Calculated properties

At the r2SCAN+U with the gap of HSE06, with independent particles level, Cu2VO3(AsO4) (Cc) (gap: HSE06, wavelength: 319, period: 87, width: 26, height: 131) shows an index of refraction of the film at 319 nm of 2.34 and an extinction coefficient κ of the film at a wavelength of 319 nm of 0.13.
At the r2SCAN level, Se on Si's site next to interstitial F in diamond cubic Si (Fd-3m) shows a (+/0) donor level above the valence band of 0.73 eV.
According to r2SCAN, rock-salt yttrium monosulfide (Fm-3m) has a ΔH_f of -2.26 eV per atom.
At the r2SCAN level, hexagonal germanium dioxide (under biaxial strain of -3% in the (0001) plane) shows a lowest ω_opt(Γ) (< 0 if imaginary) of 133.8 cm⁻¹, an average high-frequency dielectric constant of 3.035, an isotropically averaged refractive index n(λ → ∞) of 1.742 and a birefringence (n_e − n_o) of 0.045. Measurements on unstrained GeO2 (P42/mnm) find an electronic permittivity of 4.1 (in the basal plane). Measurements on unstrained GeO2 (hexagonal, P3121) find a size of the birefringence of 0.04. Measurements on unstrained GeO2 (quartz, P3121) find a refractive index of 1.735.
At the r2SCAN level, Sc5Se7 (C2/m) shows a plasma energy ħω_p of 1.89 eV, an RMS Fermi velocity of 3.69 ×10⁵ m/s, a ρ·λ of 57.6 ×10⁻¹⁶ Ω m², a lowest plasma frequency ω_p of 0.82 eV, a largest principal plasma frequency of 2.89 eV and a resistivity scaling figure of merit ρλ for the best axis of 25.8 ×10⁻¹⁶ Ω m².
At the r2SCAN level, CrNi6Au (P4/mmm) shows an average QTAIM atomic volume of Cr of 9.7 Å^3, an average QTAIM atomic volume of Ni of 11.1 Å^3 and an average QTAIM atomic volume of Au of 16.8 Å^3.
According to LDA, Sr4SSe3 (P4/mmm) (remark: doubtful) has an average electron effective mass of 0.37 mₑ.
At the Boltzmann equation in r2SCAN, with F's mass set to 1 level, La(CN2)F (Cmcm) (temperature: 300, mass of: F, mass: 1.0) shows a relative coherence contribution to the lattice thermal conductivity at 300 K (BTE, r2SCAN, one element's mass changed) of 3.27 %, a four-phonon contribution to the total scattering rate of heat-carrying phonons at 300 K with one element's mass modified (BTE, r2SCAN) of 13.7 %, a phonon MFP at 50% κ_L accumulation at 300 K from the r2SCAN BTE with the atomic mass of one element modified of 22.2 nm, a lattice thermal conductivity along the a axis at 300 K from the Boltzmann transport equation in r2SCAN with the atomic mass of one element changed of 6.59 W/m-K, a phonon thermal conductivity along the b axis at T = 300 K from r²SCAN Boltzmann transport calculations with the mass of one atomic species modified of 5.98 W/m-K and a lattice thermal conductivity along the c axis at 300 K (BTE, r2SCAN, one element's mass modified) of 5.57 W/m-K.